Within hybrid DFT (HSE06), Ba2NbOS3 (Immm) is found to have a magnitude of the largest Nb magnetic moment within atomic spheres of 0.40 μ_B.

Within hybrid DFT (HSE06), perovskite MnNdO3 (remark: 4f moments left out) is found to have a magnitude of the largest Mn magnetic moment within atomic spheres of 3.34 μ_B. Experimentally, it has an ordered moment of 3.22 μB (for Mn, 1.5 K, neutron powder diffraction).